Computed values

Within r2SCAN, TiMo5Si2 [P-4m2, No. 115] is found to have an energy above hull of 0.0 meV/atom, a cohesive energy of 5.71 eV/atom, a states at Fermi level of 0.43 per eV per atom, an unenhanced Sommerfeld coefficient of 8.16 mJ/(mol K²) and a density of 8.32 g/cm³. Within PBEsol+DMFT, SrCaIr2Fe2Si4 [C222, No. 21] is found to have an electronic heat capacity coefficient γ of 22.29 mJ/(mol K²). Within PBEsol+DMFT, WNi4 [I4/m, No. 87] (uniaxial strain ε = -2% along [100]) is found to have an electronic heat capacity coefficient γ of 14.035 mJ/(mol K²). ordered Sn0.125Si0.875 [Cmm2, No. 35] was studied in PBEsol, where its lowest optical phonon at the zone centre (negative if imaginary) equals 75.15 cm⁻¹, its mean linear thermal expansion coefficient at 300 K equals 2.135 10⁻⁶/K, its mean Grüneisen parameter at 300 K equals 0.325, its heat capacity at constant pressure at 300 K equals 20.80 J/(mol K) and its entropy at 298.15 K equals 23.40 J/(mol K). Within r2SCAN+rVV10, PdVTe2 [Pmna, No. 53] is found to have an energy above hull of 142 meV/atom, a cohesive energy of 3.96 eV/atom, a states at Fermi level of 0.36 per eV per atom, an unenhanced Sommerfeld coefficient of 3.36 mJ/(mol K²), a density of 7.26 g/cm³ and a formation energy with spin-orbit coupling of -0.363 eV/atom. La3CuAu2In3 [P-62m, No. 189] was studied in r2SCAN, where its energy above hull equals 0.0 meV/atom, its cohesive energy equals 4.06 eV/atom, its states at Fermi level equals 0.48 per eV per atom, its unenhanced Sommerfeld coefficient equals 10.26 mJ/(mol K²), its density equals 9.04 g/cm³ and its formation energy with spin-orbit coupling equals -0.772 eV/atom. HfVCAs [P-3m1] was studied in r2SCAN, where its energy above hull equals 53 meV/atom, its cohesive energy equals 6.21 eV/atom, its states at Fermi level equals 0.25 per eV per atom, its unenhanced Sommerfeld coefficient equals 2.32 mJ/(mol K²), its density equals 9.59 g/cm³ and its formation energy with spin-orbit coupling equals -0.832 eV/atom. Within PBEsol+DMFT, gamma′-TiCo3 (-3.6% biaxial strain parallel to (111), zero out-of-plane strain) is found to have an electronic heat capacity coefficient γ of 19.772 mJ/(mol K²). LaCoPdP2 [P4/nmm, No. 129] was studied in PBEsol+DMFT, where its electronic heat capacity coefficient γ equals 4.745 mJ/(mol K²). orthorhombic CaVO3 [Pnma, No. 62] was studied in PBEsol+DMFT, where its electronic heat capacity coefficient γ equals 8.800 mJ/(mol K²). Measurements on CaVO3 (Pnma) find a Sommerfeld coefficient of 9.25 mJ/(mol K²) (below 20 K, by heat-pulse calorimetry, on a polycrystal). Within r2SCAN, Co38Fe38B24 glass (remark: a learned potential made the glass) is found to have a vibrational entropy at 300 K of 2.92 k_B per atom and a zero-point energy of 50.9 meV/atom. Within r2SCAN+rVV10, KYCu2Sb2 [P-3m1] is found to have an energy above hull of 3 meV/atom, a cohesive energy of 3.84 eV/atom, a states at Fermi level of 0.19 per eV per atom, an unenhanced Sommerfeld coefficient of 2.64 mJ/(mol K²), a density of 5.49 g/cm³ and a formation energy with spin-orbit coupling of -0.653 eV/atom. Within r2SCAN, Y7Ni2Se2 [Imm2] is found to have an energy above hull of 29 meV/atom, a cohesive energy of 4.80 eV/atom, a states at Fermi level of 0.65 per eV per atom, an unenhanced Sommerfeld coefficient of 16.9 mJ/(mol K²) and a density of 5.48 g/cm³. K2N3 [Fdd2, No. 43] was studied in r2SCAN+rVV10, where its energy above hull equals 115 meV/atom, its cohesive energy equals 3.37 eV/atom, its states at Fermi level equals 0.19 per eV per atom, its unenhanced Sommerfeld coefficient equals 2.20 mJ/(mol K²) and its density equals 1.20 g/cm³. BaFeNiAs2 [I-4m2, No. 119] was studied in r2SCAN, where its energy above hull equals 0.0 meV/atom, its cohesive energy equals 4.14 eV/atom, its states at Fermi level equals 0.60 per eV per atom, its unenhanced Sommerfeld coefficient equals 7.10 mJ/(mol K²) and its density equals 6.48 g/cm³. Within r2SCAN, Ti3GaC [P4/mbm, No. 127] is found to have an energy above hull of 47 meV/atom, a cohesive energy of 5.61 eV/atom, a states at Fermi level of 0.54 per eV per atom, an unenhanced Sommerfeld coefficient of 6.35 mJ/(mol K²) and a density of 5.26 g/cm³. Within r2SCAN, La3Pd6Zn2 [Im-3m, No. 229] is found to have an energy above hull of 36 meV/atom, a cohesive energy of 4.36 eV/atom, a states at Fermi level of 0.46 per eV per atom, an unenhanced Sommerfeld coefficient of 11.8 mJ/(mol K²) and a density of 8.74 g/cm³. SmPt3B [P4mm] was studied in r2SCAN (remark: 4f levels left out), where its energy above hull equals 0.0 meV/atom, its states at Fermi level equals 0.13 per eV per atom, its unenhanced Sommerfeld coefficient equals 1.55 mJ/(mol K²), its density equals 15.36 g/cm³ and its formation energy with spin-orbit coupling equals -0.959 eV/atom. SrRhZnAl2 [I4mm, No. 107] was studied in PBEsol+DMFT, where its electronic heat capacity coefficient γ equals 6.595 mJ/(mol K²). Within PBEsol, arsenopyrite (FeAsS) (pressurized to 4.5 GPa) is found to have a lowest optical phonon at the zone centre (negative if imaginary) of 145.2 cm⁻¹, a mean linear thermal expansion coefficient at 300 K of 6.218 10⁻⁶/K, a mean Grüneisen parameter at 300 K of 1.353, a heat capacity at constant pressure at 300 K of 62.88 J/(mol K) and an entropy at 298.15 K of 58.92 J/(mol K). As measured, FeAsS (P21/c) at ambient pressure has a linear thermal expansion coefficient of 10.3 10⁻⁶/K (300 to 673 K, in situ synchrotron X-ray diffraction). As measured, FeAsS (arsenopyrite, P21/c) at ambient pressure has a heat capacity of 70.17 J/(mol K) (273 to 373 K, mean over 0-100 C) and a standard entropy of 68.5 J/(mol K) (298 K). Sc8AsSe4S3 [R-3m, No. 166] was studied in r2SCAN, where its energy above hull equals 36 meV/atom, its cohesive energy equals 5.30 eV/atom, its states at Fermi level equals 0.50 per eV per atom, its unenhanced Sommerfeld coefficient equals 19.0 mJ/(mol K²) and its density equals 4.53 g/cm³. Rb3PbCl5 [Pnma, No. 62] was studied in r2SCAN+rVV10, where its vibrational entropy (50 K) equals 78.3 J/(mol K), its vibrational entropy (100 K) equals 183.6 J/(mol K), its vibrational entropy (200 K) equals 322.2 J/(mol K), its vibrational entropy (298 K) equals 407.7 J/(mol K), its vibrational entropy (600 K) equals 563.4 J/(mol K) and its vibrational entropy (1000 K) equals 676.8 J/(mol K). MoRu6Co3 [P3m1, No. 156] ((10-10) plane strained biaxially by +1%) was studied in PBEsol+DMFT, where its electronic heat capacity coefficient γ equals 61.56 mJ/(mol K²). Within r2SCAN, Sc12ZnAl3 [P4/mmm, No. 123] is found to have an energy above hull of 55 meV/atom, a cohesive energy of 4.01 eV/atom, a states at Fermi level of 0.87 per eV per atom, an unenhanced Sommerfeld coefficient of 33.0 mJ/(mol K²) and a density of 3.28 g/cm³.